When a neutral Nb-on-Ag antisite in Nb2Co3Ag (space group Ama2) (36-atom cell) is calculated with PBEsol, the mean outward shift of the defect site's first shell of neighbours is -0.007 Å and the largest shift of a host atom is 0.186 Å. When AuTa (space group No. 129) (+2.4% uniaxial strain along [100]) is calculated with r²SCAN, the lowest optical phonon at the zone centre (negative if imaginary) is 39.09 cm⁻¹. We ran r²SCAN on AlMgKP$_{2}$ (space group No. 10) (temperature: 300) and found that its lattice thermal conductivity in its best direction at 300 K by the Boltzmann equation in r2SCAN is 8.46 W/(m K), its mean lattice thermal conductivity with one isotope of each element at 300 K by the Boltzmann equation in r2SCAN is 5.96 W/(m K), its share of the heat-carrying phonons' scattering that is by four-phonon collisions at 300 K by the Boltzmann equation in r2SCAN is 9.9 %, its free path beyond which half of the heat is carried at 300 K by the Boltzmann equation in r2SCAN is 28.9 nm, its lattice thermal conductivity along a at 300 K by the Boltzmann equation in r2SCAN is 6.49 W/(m K) and its lattice thermal conductivity along b at 300 K by the Boltzmann equation in r2SCAN is 8.46 W/(m K). When RuRh$_{7}$Mn$_{6}$La$_{2}$O$_{24}$ (space group No. 148) is calculated with HSE06 (remark: the magnetic order is undecided), the largest atomic moment is 3.33 μB, the magnetisation is 0.03 T and the lead of parallel spins over the best other order is -14 meV per magnetic atom. When AuK$_{3}$Ge$_{4}$ (space group No. 59) is calculated with r2SCAN+SOC (remark: The undoped crystal's own electrons and holes change the coefficient by 10 μV/K or more up to 10¹⁸ per cm³ at 900 K, and the second set's often at heavier doping and lower temperature too. Those values hang on the gap, and on giving electrons and holes the same relaxation time. r2SCAN usually makes a gap too narrow. HSE06 gives these bands a gap of 1.13 eV), the undoped Seebeck coefficient (600 K) is 89 μV/K and the undoped Seebeck coefficient (900 K) is 97 μV/K. When Cu$_{6}$Sc$_{2}$La (space group No. 191) is calculated with r²SCAN (remark: metallic, and in good metals electrons carry most of the heat), the bulk over shear modulus is 3.91, the longitudinal sound speed is 4.16 km/s, the transverse sound speed is 1.82 km/s, the mean sound speed is 2.05 km/s, the Debye temperature is 237 K and the minimum lattice thermal conductivity is 0.65 W/(m K). When Y$_{6}$SeS$_{5}$ (space group No. 12) is calculated with r²SCAN, the elastic constant (C11) is 153 GPa, the elastic constant (C12) is 54.5 GPa, the elastic constant (C13) is 74.8 GPa, the elastic constant (C22) is 154 GPa, the elastic constant (C23) is 74.1 GPa and the elastic constant (C33) is 130 GPa. When SnZn$_{5}$Si (space group No. 123) (on the lattice of Pd5SnSi) is calculated with r²SCAN, the density of states within about 0.2 eV of the Fermi level is 0.308 states/eV per atom. We ran r2SCAN+rVV10 on CuLaSrSe$_{3}$ (space group No. 63) and found that its energy above hull is 21 meV/atom, its cohesive energy is 4.89 eV/atom and its density is 5.59 g/cm³. We ran mBJ on Hf$_{3}$Ba$_{4}$O$_{10}$ (space group No. 139) and found that its mean electron effective mass is 0.58 electron masses. When LiHS (Pmc21) is measured, the volume is 15.81 Å³/atom (diffraction). We ran PBEsol on LiHS (space group No. 26) and found that its volume is 15.2 Å³ per atom. When LiAgIn2S4 (space group I-42m) is calculated with r²SCAN, the electron density of states mass is 0.23 m_e, the effective density of conduction states at 300 K is 2.7e+18 per cm³, the distance to the next conduction band is 1.78 eV, the hole mass is 1.1 m_e, the hole density of states mass is 3.5 m_e and the effective density of valence states at 300 K is 1.6e+20 per cm³.